DFT results

Formula	Space group	System	Functional	Remark	Result	measured
Hf5TiC5	C2/m	-	r2SCAN meta-GGA	-	elastic shear modulus 156 GPa; Young's modulus E 378 GPa	-
BaLaMnO4	Pnma	-	r2SCAN+U	-	second-order elastic constant C44 65.9 GPa; second-order elastic constant C55 58.4 GPa; second-order elastic constant C66 55.6 GPa	-
NaAg3HfTe4	P-43m	-	G0W0 with the Bethe-Salpeter equation (from r2SCAN)	estimated for the indirect exciton, with the direct one at 2.77 eV	theoretical optical bandgap at the G0W0/BSE level 2.36 eV	-
InCrTe2	R-3m	-	r2SCAN+rVV10	-	plasma frequency ωp 2.54 eV; rms electron group velocity at EF 3.00 ×10⁵ m/s; product of resistivity and mean free path 33.2 ×10⁻¹⁶ Ω m²; lowest free-carrier plasma energy 1.59 eV; maximum plasma energy ħω_p 2.90 eV; ρ0λ along the best axis 29.8 ×10⁻¹⁶ Ω m²	-
(010) ordered PbZr0.2Ti0.8O3 surface	Cmm2	half a layer of O termination above PbTiO, 2 O, PbTiO, 2 O and PbZrO	r2SCAN meta-GGA	-	outward shift δz of outer O atoms with respect to mid-slab -0.20 Å	-
MgAlIn2	I-4m2	biaxial ε∥ = +3%, (001) plane	HSE06 hybrid DFT	-	min. optical phonon freq. at Γ (imag. as negative) 82.79 cm⁻¹	-
Mg5Rh6In	Immm	-	r2SCAN meta-GGA	-	bulk modulus 136 GPa	-
Sc3CoGa5	P-62m	-	r2SCAN meta-GGA	-	modulus of the cobalt nuclear quadrupole coupling e²Qq/h 12.5 MHz; highest-frequency Co NQR line 2.67 MHz	-
KAmSiS4	P21	-	r2SCAN+rVV10	-	distance to the convex hull 0.0 meV per atom; cohesion energy 4.45 eV/atom; ρ 4.18 g/cm³; formation energy E_f calculated with spin–orbit coupling (SOC) -1.513 eV/atom	-
Eu(SeO3)Cl	Pnma	at a temperature of 300 K	r2SCAN meta-GGA	-	lattice thermal conductivity along the a axis 0.65 W/(m K); κL along b 1.7 W/(m K); κL along c 1.2 W/(m K)	-
Sr2P2S6	P21/c	-	r2SCAN meta-GGA	-	band gap pressure coefficient -11.8 meV/GPa; theoretical slope of Eg versus the natural logarithm of volume 0.37 eV; theoretical direct-gap volume deformation potential aV 0.37 eV; bulk modulus 31.8 GPa	-
Si2HCl5	P21/c	+3.6% [001] uniaxial strain, lateral dimensions fixed	DFT-LDA	-	directionally averaged hole effective mass (harmonic mean) 3.342 m_e	-
MoSeS	P-3m1	interstitial H, in the growth that favours it most	r2SCAN+rVV10 with HSE06 band edges	further charges may be stable	E_form at the VBM (q = +1) 1.21 eV; E_form at the VBM (q = -1) 3.39 eV	-
ordered Mg0.5Zn0.375Cd0.125Te	C2	-	HSE06 hybrid DFT	-	theoretical minimum direct band gap 2.580 eV	-
copper metasilicate	Pmma	-3% uniaxial deformation along [010]	r2SCAN+D3(BJ)	not the ground state	lattice constant a 8.579 Å; b 2.744 Å; c 4.702 Å; ρ 4.190 g/cm³; mean NN distance 1.677 Å; smallest first-neighbour distance of silicon 1.613 Å	CuSiO3 (orthorhombic, CuGeO3 type, Pmma): a = 8.774, b = 2.833, c = 4.636 Å (powder, standard setting, X-ray diffraction, on the paper's own axes)
Tl2Ni2O5	P4/mmm	-	r2SCAN+U	-	interband contribution to ε2 at 3 eV 3.4; interband contribution to ε2 at 5 eV 4.4	-
NdPtSn	Pnma	-	r2SCAN meta-GGA	-	DOS(EF) 0.50 per eV per atom	-
(001) Ta2V2C3 surface	C2/m	V termination above C	r2SCAN meta-GGA	-	mean of the two principal surface stresses (tension positive) 1.9 N/m	-
La10In3As3	P-62m	-	r2SCAN meta-GGA	-	magnetic moment 0.03 μ_B/atom	-
Si2N2O	Cmc21	F on O's site next to interstitial H	HSE06 hybrid DFT	the host may rearrange around F_O–H_i(0)	metastable (+/0) defect level above the top of the valence band 0.84 eV; metastable (+/0) defect level below the bottom of the conduction band 5.77 eV; metastable (0/−) defect level above the top of the valence band 6.06 eV; metastable (0/−) defect level below the bottom of the conduction band 0.55 eV	-
ordered In0.25Al0.75As	P-43m	V(Al), in the growth environment that most promotes this defect	r2SCAN with HSE06 band edges	-	E_form at the VBM (q = +3) 1.73 eV; E_form at the VBM (q = +2) 2.21 eV; E_form at the VBM (q = +1) 2.44 eV; E_form at the VBM (q = 0) 3.32 eV; E_form at the VBM (q = -1) 3.76 eV; E_form at the VBM (q = -2) 4.74 eV	-
Y4NiPd3Si2	Cm	-	DFT-LDA	-	electronic DOS in a window of about ±0.4 eV centered on the Fermi energy 0.667 states/eV per atom	-
(100) Rb4As2S5 surface	Cc	alternative termination	r2SCAN meta-GGA	-	E_surf 0.25 J/m^2	-
NaAlTeS	Cc	-	r2SCAN+rVV10	-	effective hole mass parallel to b 1.0 m_e; m* of holes at 8° from the c-axis 2.4 m_e; hole effective mass at 8 degrees from the direction perpendicular to the bc plane 2.7 m_e	-
Mg4P6N12S	I-43m	Al(Mg), in the growth environment that most promotes this defect	r2SCAN with HSE06 band edges	-	formation energy for EF in the middle of the band gap 0.49 eV	-
CuCrZrS4	Cm	-	r2SCAN meta-GGA	-	occupied S 3p band centre relative to the VBM -3.32 eV	-
Ni5Pd12Pt	C2/m	-	HSE06 hybrid DFT	-	theoretical E_gap 0.00 eV	-
thulium orthoferrite	Pnma	-	r2SCAN+U	-	elastic shear modulus 93.5 GPa; Young's modulus E 243 GPa; Poisson's ratio (μ) 0.30; ρ 8.27 g/cm³; bulk modulus 198 GPa; universal anisotropic index 0.16	density = 8.15 g/cm³ (orthorhombic perovskite)
osmium monosilicide	F-43m	-	r2SCAN+rVV10	-	magnetic moment 0.00 μ_B/atom	-
BaSr2Al	P4mm	-	r2SCAN meta-GGA	-	minimum Sr–Al interatomic distance 3.42 Å; minimum Ba–Al interatomic distance 3.59 Å; minimum Sr–Sr interatomic distance 4.08 Å	-
BaPtBi2	Cmmm	-	r2SCAN+rVV10	-	reflectance at 450 nm 43 %; reflectance at 550 nm 47 %; reflectance at 633 nm 49 %; reflectance at 650 nm 48 %	-
bismuth indate	R3c	electron transport	r2SCAN with spin–orbit coupling	-	Seebeck coefficient at 900 K and a carrier concentration of 1e+18 cm⁻³ -764 μV K⁻¹; Seebeck coefficient at 900 K and a carrier concentration of 1e+19 cm⁻³ -566 μV K⁻¹; Seebeck coefficient at 900 K and a carrier concentration of 1e+20 cm⁻³ -368 μV K⁻¹; Seebeck coefficient at 900 K and a carrier concentration of 1e+21 cm⁻³ -172 μV K⁻¹	-